First-principles data

r²SCAN run on SnLa3O6 (Cmc21) finished: volume = 16 Å3/atom
r²SCAN run on CoNi2Se2 (Ibam) finished: volume = 14 Å3/atom
r²SCAN+rVV10 run on CsLaHgI6 (C2) finished: volume = 50 Å3/atom
r²SCAN+rVV10 run on Cu5Rb3Se5 (Imm2) finished: volume = 26 Å3/atom
HSE06 run on In2Ir (Fddd), biaxially strained by -1.5% in the (001) plane finished: volume = 20 Å3/atom
SG4 run on In2GeTe (I-42d), biaxially strained by +0.8% in the (001) plane finished: volume = 32 Å3/atom
r²SCAN run on GaIr3La6 (P21/m) finished: volume = 30 Å3/atom
MACE-MPA-0 (machine-learned potential) run on NpOs2Si2 (I4/mmm) finished: volume = 17 Å3/atom
LDA+SOC run on KIrTe2 (P-3m1) finished: volume = 27 Å3/atom
r²SCAN run on Ni2PtCoSi5 (Imm2), biaxially strained by +4.5% in the (001) plane finished: volume = 14 Å3/atom
r²SCAN+rVV10 run on LaRbSe4 (P4/nbm) finished: volume = 30 Å3/atom
PBEsol run on Bi2HoO4Cl (P4/mmm) finished: volume = 16 Å3/atom; vs experiment: volume 16.46 Å³/atom (diffraction)
r²SCAN run on Cs3B12Cl12I (R-3m) finished: volume = 24 Å3/atom
LDA run on In2Sc2YN5 (C2/m) finished: volume = 12 Å3/atom
r²SCAN run on Al4Ti2Ho (I4/mmm) finished: volume = 18 Å3/atom
r²SCAN run on Co2Pd3 (R-3m) finished: volume = 14 Å3/atom